Calculated properties

Crystal, Symmetry, Case, Functional, Remark, Result, experiment
La2Co, "C2/m, no. 12", -, r²SCAN+rVV10, -, electronic DOS at the Fermi energy 0.62 per eV per atom, -
NiMn4O8(20-1) surface, "C2/m, no. 12", "top layer a half-occupied layer of Ni, then 2 O, from the bulk band edges", DFT-HSE06, -, surface electron affinity 3.4 eV, -
Rh5IrB4, "C2/m, no. 12", -, DFT-r2SCAN, -, Rh–B nearest-neighbor distance 2.04 Å; Ir–B nearest-neighbor distance 2.22 Å, -
Y6RhP2S3, C2/m, -, DFT-r2SCAN, -, bulk modulus B 88 GPa, -
Na4NpS5, "I4/m, no. 87", -, DFT-HSE06, -, calculated Eg 1.5 eV, -
calcium nitride hydride (Ca2NH), "Fd-3m, no. 227", -, DFT-r2SCAN, -, specific heat at constant volume at 298 K 0.792 J g⁻¹ K⁻¹, -
CuAu2Ga2, "Cmc21, no. 36", -, DFT-r2SCAN, -, energy width ΔE of the hyperbolic window 0.00 eV; mean interband ε″ (800–2500 nm) 56, -
LaMg2Sn, "P4/mmm, no. 123", -, DFT-r2SCAN, -, La–Sn nearest-neighbor distance 3.30 Å; Mg–Mg nearest-neighbor distance 3.30 Å, -
GaNbO4, C2/m, -, Boltzmann equation in r²SCAN, -, coherence fraction κC/(κP + κC) at 300 K from r2SCAN BTE calculations 5.82 %; ratio of maximum to minimum directional lattice thermal conductivity at 300 K from the Boltzmann transport equation with the r2SCAN functional 1.45; lattice thermal conductivity along the least conductive direction at 300 K (r2SCAN) 7.60 W m⁻¹ K⁻¹; mean phonon Γ/ω at 300 K (r2SCAN BTE) 2.35 %; BTE-calculated mean phonon thermal conductivity κph at 300 K using the r²SCAN functional 9.23 W m⁻¹ K⁻¹, -
PrNiIn, P-62m, -, DFT-r2SCAN, -, mean interband ε″ (800–2500 nm) 31, -
MnInAlSe4, I-4, -, r²SCAN+rVV10, -, mn* parallel to the (001) plane 0.30 m0; me* along c 0.43 m0, -
BaAu2SnS4, "C2221, no. 20", -, r²SCAN+rVV10, -, elastic tensor component C44 11.6 GPa; elastic tensor component C55 22.8 GPa; elastic tensor component C66 17.1 GPa, -
CaNiIrSi2, "I-4m2, no. 119", -, DFT-r2SCAN, "metallic, and in good metals electrons carry most of the heat", "bulk modulus divided by modulus of rigidity 1.73; longitudinal sound velocity 5.59 km/s; vt 3.19 km/s; average acoustic velocity 3.55 km/s; Debye temp. 420 K; κph,min 1.1 W m⁻¹ K⁻¹", -
VPt3, "P63/mmc, no. 194", -, DFT-r2SCAN, -, V/N 15 Å³/atom, VPt3 (Pm-3m): volume = 14.49 Å³/atom (diffraction)
AgAuIn2O4, "P-6m2, no. 187", electrons as charge carriers, r²SCAN+SOC, "The undoped crystal's own electrons and holes change the coefficient by 10 μV/K or more up to 10²⁰ per cm³ at 300 K, up to 10²⁰ at 600 K and up to 10²⁰ at 900 K, and the second set's often at heavier doping and lower temperature too. Those values, of which some even have their sign reversed, hang on the overlap, and on giving electrons and holes the same relaxation time. r2SCAN can close a real gap. HSE06 gives these bands a gap of 0.59 eV", thermopower at 300 K for a doping level of 1e+18 cm⁻³ 62 μV K⁻¹; thermopower at 300 K for a doping level of 1e+19 cm⁻³ 53 μV K⁻¹; thermopower at 300 K for a doping level of 1e+20 cm⁻³ -35 μV K⁻¹, -
CdZnP4, "Pc, no. 7", -, HSEsol, -, calculated lowest direct bandgap 2.41 eV; calculated band gap with SOC 2.07 eV; volumetric mass density 3.97 g cm⁻³; energy above the convex hull of competing phases 15 meV per atom, -
Ti3Nb2Mn5, "R-3m, no. 166", -, DFT-r2SCAN, -, volumetric mass density 6.70 g cm⁻³; cohesive energy Ec 4.39 eV per atom; density of states at the Fermi energy 0.72 per eV per atom, -
Y5GeSe4, "I4/m, no. 87", -, DFT-r2SCAN, -, volumetric mass density 5.69 g cm⁻³; energy above the convex hull of competing phases 0 meV per atom; cohesive energy Ec 5.37 eV per atom; density of states at the Fermi energy 0.39 per eV per atom, -
Y3NS3, Pnma, at 600 K, DFT-r2SCAN, -, ω at 50% κph accumulation 58 1/cm; ω at 90% κph accumulation 213 1/cm, -
Ni5Zn2Ge, "I4/mmm, no. 139", -, DFT-r2SCAN, -, ε2^inter(3 eV) 8.3; ε2^inter(5 eV) 12, -
TaVRh, "P4mm, no. 99", -, DFT-r2SCAN, -, energy width ΔE of the hyperbolic window 0.00 eV; mean interband ε″ (800–2500 nm) 48, -
Rb3SBr, "Pnma, no. 62", -, r²SCAN+rVV10, -, average electron effective mass 0.39 m0, -
Cu2MnGeS4, "I-42m, no. 121", -, DFT-r2SCAN, -, specific heat at constant volume at 298 K 0.471 J g⁻¹ K⁻¹, -
AcAmN2, "R-3m, no. 166", -, DFT-r2SCAN, -, Ac 6d partial density of states at the Fermi level per eV per Ac atom 0.25; Ac 5f partial density of states at the Fermi level per eV per Ac atom 0.051; Am 6d partial density of states at the Fermi level per eV per Am atom 0.14; Am 5f partial density of states at the Fermi level per eV per Am atom 1.36; N 2p partial density of states at the Fermi level per eV per N atom 0.15, -